compound & space group & case & theory & volume per atom [Å^3/atom] & expt. \\
\hline
GaCl$_3$ & C2/m, no. 12 & - & r2SCAN+rVV10 & 28.4 & volume = 29.31 Å³/atom (diffraction) \\
Na2AlCrO4 & P2/m & - & r2SCAN+U & 9.8 & - \\
Sr$_2$NiNbO$_6$ & I4/m, no. 87 & - & r²SCAN & 12.0 & - \\
Ba$_2$CaPbSe$_4$ & P2/m, no. 10 & - & r²SCAN & 32.1 & - \\
In$_2$Ga$_5$P$_3$As$_4$ & R3m, no. 160 & - & r²SCAN & 23.2 & - \\
Sr$_3$SSe$_2$ & P-3m1, no. 164 & - & MACE-MPA-0+D3(BJ) (machine-learned potential) & 29.0 & - \\
Na6WN4 & P42/nmc & - & HSE06+D3 & 13.6 & - \\
CaSn$_2$S$_3$ & I4/mmm, no. 139 & - & r²SCAN & 24.3 & - \\
Ba$_6$ThO$_8$ & Fm-3m, no. 225 & - & r²SCAN & 22.1 & - \\
ordered Zn₀.₅Cd₀.₅S₀.₂₅Se₀.₂₅Te₀.₅ & C2 & (1,1) superlattice & r²SCAN & 27.6 & - \\
TaW$_2$Si$_6$ & C222, no. 21 & - & r²SCAN & 13.7 & - \\
SnI$_2$ & P6$_3$mc, no. 186 & - & r2SCAN+rVV10 & 40.7 & - \\
In$_5$AlN$_3$As$_3$ & P3m1, no. 156 & - & GGA-PBEsol & 20.4 & - \\
FeCo$_{15}$Ni$_4$ & P4/mmm, no. 123 & - & r²SCAN & 10.8 & - \\
Ti$_3$MoB$_4$ & R-3m, no. 166 & - & GGA-PBEsol & 11.1 & - \\
MgHg2ZnTe4 & P3m1 & - & mBEEF & 33.0 & - \\